Simulation summary

crystal, symmetry, system, experiment, theory, remark, result
antimony(III) phosphate (SbPO₄), Cmcm, -, -, MACE-MPA-0 (machine-learned potential), -, energy of formation -2.03 eV/atom
Ga₈Sn, I4/mmm, -, -, DFT-PBEsol, -, theoretical band gap 0.00 eV
Y3Rh9Sn3Si2, P-62m, -, -, r2SCAN + SOC, "The undoped crystal's own electrons and holes change the coefficient by 10 μV/K or more up to 10²¹ per cm³ at 300 K, up to 10²¹ at 600 K and up to 10²¹ at 900 K, and the second set's often at heavier doping and lower temperature too. Those values, of which some even have their sign reversed, hang on the overlap, and on giving electrons and holes the same relaxation time. HSE06 gives these bands no gap", undoped conductivity over relaxation time (300 K) 110 ×10¹⁸ per Ω m s; undoped conductivity over relaxation time (600 K) 120 ×10¹⁸ per Ω m s; undoped conductivity over relaxation time (900 K) 130 ×10¹⁸ per Ω m s
C₁₁H₁₄ClNO₃S, P1̄, -, -, r2SCAN+rVV10, -, nearest neighbours (H–N) 1.02 Å; nearest neighbours (C–H) 1.08 Å; nearest neighbours (C–O) 1.22 Å; nearest neighbours (C–C) 1.39 Å; nearest neighbours (O–S) 1.43 Å; nearest neighbours (C–Cl) 1.73 Å
Li4P2O8·4H2O, P21/c, -, -, DFT-r2SCAN, -, bulk over shear modulus 1.95; longitudinal sound speed 5.92 km/s; transverse sound speed 3.26 km/s; mean sound speed 3.64 km/s; Debye temperature 514 K; minimum lattice thermal conductivity 1.6 W/(m K)
Sr₃Ag₂In₃, Cmcm, -, -, DFT-r2SCAN, -, plasma frequency 2.89 eV; rms Fermi velocity 3.82 ×10⁵ m/s; resistivity times mean free path 25.2 ×10⁻¹⁶ Ω m²; lowest plasma frequency 2.14 eV; highest plasma frequency 3.43 eV; resistivity times mean free path along best axis 19.2 ×10⁻¹⁶ Ω m²
ScNi2, Fd-3m, at 5 GPa, ScNi2 (Fd-3m) at ambient pressure: volume = 13.72 Å³/atom (diffraction), DFT-r2SCAN, -, volume 13.0 Å³/atom
Cs₅H₄F, C2/m, -, -, DFT-PBEsol, -, lowest optical phonon at the zone centre (negative if imaginary) 34.75 cm⁻¹
Y₄ZnSn₃, Pmm2, -, -, DFT-r2SCAN, -, net moment 0.05 μB/atom
NaP₂, C2/m, T = 300 K, -, DFT-r2SCAN, -, lattice thermal conductivity 3.2 W/(m K); isotopically pure lattice thermal conductivity 3.2 W/(m K); lattice thermal conductivity in 100 nm grains 2.7 W/(m K); lattice thermal diffusivity 1.9 mm²/s; isochoric heat capacity 1.72 MJ/(m³ K); heat capacity weighted anharmonic linewidth percent of frequency 3.0
ordered K₀.₂₅Na₀.₇₅Br, Cmmm, -, -, r2SCAN+rVV10, -, mean Bader charge (K) 0.82 e; mean Bader charge (Na) 0.88 e; mean Bader charge (Br) -0.86 e
Mg₃Pd₃Sn, Cmmm, -, -, DFT-r2SCAN, -, unscreened plasma energy of free electrons 5.02 eV; least unscreened plasma energy over polarisations 3.96 eV; lowest plasmon 12.02 eV; plasmonic quality −ε1/ε2 at 633 nm 1.2; sunlight absorbed by an opaque piece 31 %; daylight through a 10 nm film 49 %
Cu₁₁Ga₉, P2/m, -, -, DFT-r2SCAN, -, theoretical band gap 0.00 eV
MnCoNiCd, F4̄3m, -, -, DFT-HSE06, -, lowest optical phonon at the zone centre (negative if imaginary) 162.9 cm⁻¹
La2Ag3Zn4Al, P-4m2, -, -, DFT-r2SCAN, -, plasma frequency 4.26 eV; rms Fermi velocity 4.59 ×10⁵ m/s; resistivity times mean free path 13.2 ×10⁻¹⁶ Ω m²; lowest plasma frequency 3.04 eV; highest plasma frequency 4.76 eV; resistivity times mean free path along best axis 10.6 ×10⁻¹⁶ Ω m²
lithium tartrate (C₄H₄Li₂O₆), C222₁, -, -, r2SCAN+rVV10 and r2SCAN, -, electron Frohlich coupling 4.38; electron polaron binding 323 meV; hole Frohlich coupling 8.24; mean longitudinal polar phonon 67 meV
ferroelectric LiTaO3, R3c, "interstitial Ta, in the growth that favours it most", -, r2SCAN with HSE06 band edges, further charges may be stable, formation energy with Fermi level at valence band top (charge +5) -18.38 eV; formation energy with Fermi level at valence band top (charge +4) -14.10 eV; formation energy with Fermi level at valence band top (charge +3) -9.77 eV; formation energy with Fermi level at valence band top (charge +2) -5.18 eV
C8H9F2N3O4, P21, -, -, r2SCAN+rVV10 shifted to the HSE06 gap, -, onset of direct absorption at 1 per μm 4.50 eV; theoretical onset above band gap 0.00 eV; onset of direct absorption at 10 per μm 4.61 eV; direct absorption at 589 nm 0.00 per μm; efficiency of an ideal solar cell 0.5 μm thick by direct absorption 0.0 %
Pd₄Au₂Ga, P1, -, -, DFT-r2SCAN, -, theoretical band gap 0.00 eV
Ta₂W₃Mo₂, R3̄m, -, -, AM05, -, density of states within about 0.2 eV of the Fermi level 0.414 states/eV per atom
BaCaZn₁₇, R3m, -, -, DFT-r2SCAN, -, states at the Fermi level per eV per atom of its element (Ba 5d) 0.89; states at the Fermi level per eV per atom of its element (Ca 3d) 0.64; states at the Fermi level per eV per atom of its element (Zn 3d) 0.007
Sr₂SnRuO₆, Fm3̄m, -, -, DFT-r2SCAN, -, mean field temperature 44 K; Curie Weiss temperature -134 K; magnon bandwidth 35 meV; fastest magnon speed 20 km/s; slowest magnon speed 15 km/s
BaYMg4, F-43m, -, -, DFT-r2SCAN, -, mean Bader basin volume (Ba) 31.4 Å³; mean Bader basin volume (Y) 27.9 Å³; mean Bader basin volume (Mg) 29.4 Å³
calcium metaborate (CaB₂O₄), P6₃, -, CaB2O4 (Pccn): volume = 10.35 Å³/atom (diffraction), DFT-r2SCAN, -, volume 8.9 Å³/atom